Cs2O3(ClO4) (Amm2, No. 38)
functional: r²SCAN
volume per atom: 19.5 A^3/atom

Mo3SnS8 (P-6m2, No. 187)
functional: GFN1-xTB (tight binding)
remark: doubtful: it relaxed to a cell whose proportions differ from the given one's by over 8%
calculated minimum direct band gap: 1.142 eV

white tin (Sn), +3% biaxial strain in the (001) plane
functional: PBE
frequency of the lowest Γ-point optical mode (negative values denote imaginary frequencies): 37.10 cm⁻¹

PbZn2O4 (Imma, No. 74)
functional: r²SCAN
density ρ: 7.77 g cm⁻³
atomisation energy per atom: 3.77 eV/atom

TiRe (Pm-3m, No. 221)
functional: PBEsol
volume per atom: 14.6 A^3/atom
observed: volume 15.16 Å³/atom (diffraction)

TaMo (Pm-3m), on the lattice of WMo
functional: PBEsol
avg. NN distance r_NN: 2.723 Å
average distance from the Ta site to its 8 nearest neighbors: 2.723 Å

La3HfSb5 (P63/mcm, No. 193)
functional: PBEsol, quasi-harmonic to first order
mean linear CTE (300–1000 K, PBEsol): 12.6 ppm/°C
average linear thermal expansion coefficient at 300 K (PBEsol): 12.4 ppm/°C
thermodynamic Gruneisen parameter γ_th from PBEsol at T = 300 K: 1.70
PBEsol thermal pressure coefficient at 300 K: 2.53 MPa/K

LiHfSe2 (P3m1, No. 156)
functional: r²SCAN
density ρ: 7.08 g cm⁻³
energy relative to competing phases: 23 meV atom⁻¹
atomisation energy per atom: 4.70 eV/atom
DOS(E_F): 0.36 per eV per atom

LiCa2FeN2 (P42/mcm, No. 132)
functional: r²SCAN
formation enthalpy: -0.72 eV/atom

α-MoO3 (Pnma, No. 62)
functional: r²SCAN
formation enthalpy: -2.04 eV/atom
observed: formation enthalpy -180 kcal/mol

Nowotny–Juza LiMgAs
functional: r²SCAN+rVV10
density ρ: 3.03 g cm⁻³
energy relative to competing phases: -90 meV atom⁻¹
atomisation energy per atom: 3.05 eV/atom

GaGeTe (R-3m, No. 166)
functional: r²SCAN+rVV10
formation enthalpy: -0.28 eV/atom

defect chalcopyrite CdGa2Se4 (100) surface
functional: r²SCAN+rVV10
surface ionisation potential from a semi-local functional: 6.75 eV
CBM depth below vacuum (semi-local functional): 4.94 eV

ordered Sn0.125Ge0.125Si0.75 (Cm, No. 8), Cm order with 50% unlike pairs
functional: MS2
calculated bandgap: 0.61 eV

CrSi2O6 (C2, No. 5)
functional: r²SCAN+U
remark: the magnetic order is undecided
maximum atomic magnetic moment μ_max: 1.58 Bohr magnetons
magnetic polarization J: 0.20 T
lowest energy among non-FM spin configurations, referenced to FM: 0.0 meV per magnetic atom

Nb6AlSn (Pm-3, No. 200)
functional: r²SCAN
formation enthalpy: -0.22 eV/atom

Ag3TeI (R3, No. 146)
functional: r²SCAN+rVV10
calculated bandgap: 1.19 eV

KICl2 (Amm2)
functional: HSE06
calculated smallest direct band-gap energy E_g,dir: 3.30 eV

Ti2WGe2 (P4/mbm, No. 127)
functional: r²SCAN
density ρ: 9.12 g cm⁻³
energy relative to competing phases: 19 meV atom⁻¹
atomisation energy per atom: 5.53 eV/atom
DOS(E_F): 0.31 per eV per atom

Li3Zn2SbO6 (C2/m, No. 12)
functional: r²SCAN
calculated bandgap: 3.37 eV

Ba2GeBr (Pnma)
functional: r²SCAN+rVV10
density ρ: 5.08 g cm⁻³
atomisation energy per atom: 3.83 eV/atom
DOS(E_F): 0.305 per eV per atom

Sc2ON (Pmmn, No. 59)
functional: r²SCAN
density ρ: 4.45 g cm⁻³
energy relative to competing phases: 7 meV atom⁻¹
atomisation energy per atom: 6.68 eV/atom
DOS(E_F): 0.24 per eV per atom

PbBr2 (C2/m)
functional: r²SCAN+rVV10
volume per atom: 32.0 A^3/atom
observed: PbBr2 (Pnma): volume 30.32 Å³/atom (diffraction)

WAlGe (P3212)
functional: r²SCAN
volume per atom: 14.9 A^3/atom

TbAgS2 (P-421m, No. 113)
functional: PBEsol, harmonic
upper edge of the PBEsol phonon spectrum: 330 cm⁻¹
PBEsol minimum phonon frequency ω_min (negative if imaginary, otherwise set to 0): 0 cm⁻¹
lowest Γ-point optical phonon frequency (PBEsol, negative if imaginary): 46 cm⁻¹
phonon band centre of the Ag sublattice (DFT-PBEsol): 78 cm⁻¹
DFT-PBEsol per-axis ⟨u²⟩^(1/2) of Ag at T = 298 K: 0.135 Å
DFT-PBEsol per-axis ⟨u²⟩^(1/2) of Ag at T = 0 K: 0.0491 Å

Tb2Mo2C3 (C2/m)
functional: r²SCAN
volume per atom: 14.9 A^3/atom

Be18Al2SiC11 (P3m1, No. 156)
functional: r²SCAN
formation enthalpy: -0.26 eV/atom

HfCuGa (P63/mmc)
functional: r²SCAN
volume per atom: 16.0 A^3/atom

ordered K0.2Na0.8Cl (P63/mmc, No. 194)
functional: r²SCAN+rVV10
volume per atom: 23.1 A^3/atom

rock-salt HfC (Fm-3m, No. 225)
functional: PBEsol
remark: without LO-TO splitting
ω_max(Γ): 452 cm⁻¹

SiO2 with ATO topology at 207 K and 6 bar, 10% Kr in Ar, emptied to 0.02 bar
functional: VASP (PBE-D3)
working capacity: 0.000 mmol/g

HfNF (Pmmn, No. 59)
functional: r²SCAN+rVV10
remark: without LO-TO splitting
ω_max(Γ): 711 cm⁻¹